r2SCAN gives HfZr2B6 (space group P6/mmm) a mean atomic volume of 10.2 Å3/atom.
r2SCAN gives Sc4AgGaAl2 (space group R-3m) a mean atomic volume of 19.4 Å3/atom.
HSE06+D3 predicts that Sn11TeS24 (space group R-3) has a mean atomic volume of 21.9 Å3/atom.
HSE06 predicts that La2NiZnB (space group P4/mmm) has a mean atomic volume of 22.5 Å3/atom.
MACE-MPA-0 (machine-learned potential) predicts that AuCuS (space group Cmcm) has a mean atomic volume of 19.2 Å3/atom.
r2SCAN predicts that Ir4Zn2InSn (space group P4/mmm) has a mean atomic volume of 15.2 Å3/atom.
r2SCAN gives SrPtGa (space group P2_13) a mean atomic volume of 25.1 Å3/atom.
HSE06 predicts that Pd3S (space group Cmcm) has a mean atomic volume of 15.7 Å3/atom.
r2SCAN+U+rVV10 gives molybdenum tribromide (space group P6_3/mcm) a mean atomic volume of 29.9 Å3/atom. When MoBr3 (Pmmn) is measured, the volume is 28.70 Å³/atom (298 K, diffraction).
r2SCAN predicts that epsilon-niobium nitride (space group P6_3/mmc) has a mean atomic volume of 10.8 Å3/atom. When NbN (Fm-3m) is measured, the volume is 10.52 Å³/atom (diffraction).
r2SCAN gives Ca2Ga7Ge (space group P-4m2) a mean atomic volume of 20.2 Å3/atom.
r2SCAN predicts that CuGa3P2Se2 (space group P-4m2) has a mean atomic volume of 21.0 Å3/atom.
r2SCAN gives IrPd2Zn5 (space group I4/mmm) a mean atomic volume of 13.8 Å3/atom.
r2SCAN predicts that the random-alloy phase of Ag0.254Al0.746 (space group Fm-3m) has a mean atomic volume of 16.3 Å3/atom.
PBEsol predicts that beta-Ge3N4 (space group P63/m) has a mean atomic volume of 12.4 Å3/atom.
PBEsol gives Ir6CoGa5 (space group Immm) a mean atomic volume of 13.5 Å3/atom.